Ba12Pd5In (Immm) was studied in r2SCAN, where its E above hull equals 44 meV/atom, its atomization energy per atom equals 3.04 eV/atom, its DOS at the Fermi level equals 0.72 per eV per atom, its band-structure Sommerfeld coefficient γ_band equals 30.4 mJ/(mol K²) and its mass density equals 5.17 g/cc.
Within r²SCAN+rVV10, BC glass (atomic ratio B:C = 52:48, ρ = 2.981 g/cm³) (remark: a learned potential made the glass; the glass is under strong stress) is found to have a vibrational entropy S_vib at 300 K of 0.664 k_B per atom and a zero-point energy per atom of 146 meV/atom.
Within r2SCAN, tetragonal SrPt2Au4 (No. 139) is found to have an E above hull of 57 meV/atom, an atomization energy per atom of 4.24 eV/atom, a DOS at the Fermi level of 0.39 per eV per atom, a band-structure Sommerfeld coefficient γ_band of 6.44 mJ/(mol K²), a mass density of 15.72 g/cc and a formation energy per atom including spin-orbit coupling of -0.402 eV/atom.
Within r²SCAN+U, LiFeAs2O7 (C2) is found to have an entropy of lattice vibrations at 50 K of 16 J/(mol K), an entropy of lattice vibrations at 100 K of 55 J/(mol K), an entropy of lattice vibrations at 200 K of 139 J/(mol K), an entropy of lattice vibrations at 298 K of 209 J/(mol K), an entropy of lattice vibrations at 600 K of 367 J/(mol K) and an entropy of lattice vibrations at 1000 K of 499 J/(mol K).
Within r²SCAN+rVV10, monoclinic K2UZr2S6 (No. 12) is found to have an E above hull of 28 meV/atom, an atomization energy per atom of 5.29 eV/atom, a DOS at the Fermi level of 0.38 per eV per atom, a band-structure Sommerfeld coefficient γ_band of 9.9 mJ/(mol K²), a mass density of 4.10 g/cc and a formation energy per atom including spin-orbit coupling of -1.804 eV/atom.
Within r2SCAN, tetragonal LaPtAl5 (No. 123) is found to have an E above hull of 118 meV/atom, an atomization energy per atom of 4.55 eV/atom, a DOS at the Fermi level of 0.38 per eV per atom, a band-structure Sommerfeld coefficient γ_band of 6.30 mJ/(mol K²), a mass density of 5.71 g/cc and a formation energy per atom including spin-orbit coupling of -0.614 eV/atom.
Measurements on Mg2Ge (Fm-3m) find a linear thermal expansion coefficient of 15 10⁻⁶/K (300 K, quoted from Chung et al.), a Grüneisen parameter of 1.46 (polycrystal, 295 K, macroscopic value from thermal expansion and calorimetry), a heat capacity of 69.62 J/(mol K) (300 K) and a standard entropy of 20.67 cal/(mol K) (298 K). Within PET-OMAD-S (machine-learned potential), anticotunnite Mg2Ge is found to have a lowest ω_opt(Γ) (< 0 if imaginary) of 52.40 cm-1, a coefficient of linear expansion at 300 K averaged over the three principal axes of 22.76 ppm/°C, an average Grüneisen parameter at 300 K of 1.773, a Cp at 300 K of 72.60 J/(mol K) and a 298.15 K entropy of 96.93 J/(mol K).
tetragonal Hf3GeO8 (No. 121) was studied in r²SCAN, quasi-harmonic to first order, at constant pressure, with the electrons' part, if any, where its heat capacity at constant pressure at 300 K (r2SCAN) equals 224 J/(mol K).
orthorhombic Hf2V2CN3 (No. 65) was studied in PBEsol+DMFT, where its Sommerfeld constant equals 16.680 mJ/(mol K²).
Within r2SCAN, orthorhombic Y3RhB7 (No. 63) is found to have an E above hull of 55 meV/atom, an atomization energy per atom of 6.21 eV/atom, a DOS at the Fermi level of 0.22 per eV per atom, a band-structure Sommerfeld coefficient γ_band of 5.7 mJ/(mol K²) and a mass density of 5.72 g/cc.
cubic La6Mg23P (No. 225) was studied in r2SCAN, where its heat capacity Cv at 50 K equals 204 J/(mol K), its heat capacity Cv at 100 K equals 471 J/(mol K), its heat capacity Cv at 200 K equals 657 J/(mol K), its heat capacity Cv at 298 K equals 705 J/(mol K), its heat capacity Cv at 600 K equals 738 J/(mol K) and its heat capacity Cv at 1000 K equals 744 J/(mol K).
tetragonal Ba5SnGe2 (No. 140) was studied in r2SCAN, where its E above hull equals 0.0 meV/atom, its atomization energy per atom equals 3.36 eV/atom, its DOS at the Fermi level equals 0.24 per eV per atom, its band-structure Sommerfeld coefficient γ_band equals 4.56 mJ/(mol K²), its mass density equals 4.91 g/cc and its formation energy per atom including spin-orbit coupling equals -0.713 eV/atom.